Simulation summary

Al1 Ba2 O6 Ta1 [Fm-3m, cubic], positive charge carriers (holes); HSE06 with spin–orbit coupling; thermopower at 900 K for a doping level of 1e+18 cm⁻³ 857 μV/K; thermopower at 900 K for a doping level of 1e+19 cm⁻³ 658 μV/K; thermopower at 900 K for a doping level of 1e+20 cm⁻³ 460 μV/K; thermopower at 900 K for a doping level of 1e+21 cm⁻³ 263 μV/K
Pt1 S3 Se5 V3 [P3m1, trigonal], keeping the Sn3PtS3Se5 lattice; LDA; electronic density of states near the Fermi level (within about 0.4 eV) 0.771 states/eV per atom; DOS spin polarization near EF 78.71 %; largest single-site spin moment (m_max) 1.544 μ_B
Cl2 P1 Rh1 [P3m1, trigonal], 2D slab, number of layers: 2; HSE06+BSE; Eb (lowest direct exciton) 0.388 eV; lowest optically allowed excitonic transition energy 2.443 eV
Cu1 F4 Mn1 [P2_1/c, monoclinic]; r2SCAN; total magnetic moment per atom 0.67 Bohr magnetons per atom
K3Sc2MoO6 [C2/m]; r2SCAN+U; me* along a 0.99 m_0; me* along b 1.0 m_0; conduction-band effective mass normal to the (001) plane 17 m_0
O2 Si1 [C2/m, monoclinic]; HSE06; calculated direct band gap 7.30 eV; calculated electronic band gap Eg with SOC included 7.30 eV [experimental value: O2 Si1 (P42/mnm): optical gap = 8.75 eV (single crystal, 290 K, optical absorption threshold); O2 Si1 (phase not stated): band gap = 9.0 eV (indirect)]
Ti4NbN4 [I4/m]; r2SCAN; width of the hyperbolic frequency range 0.00 eV; average interband ε₂ between 800 and 2500 nm 42
SrMgZn2Ga [Imm2]; r2SCAN; electric field gradient Vzz at Sr 3.31 ×10²¹ V/m²; asymmetry parameter of the electric field gradient at Sr 0.02; magnitude of the Sr quadrupole coupling constant 24.4 MHz; frequency of the uppermost Sr NQR line 4.07 MHz; electric field gradient Vzz at Mg 0.54 ×10²¹ V/m²; asymmetry parameter of the electric field gradient at Mg 0.28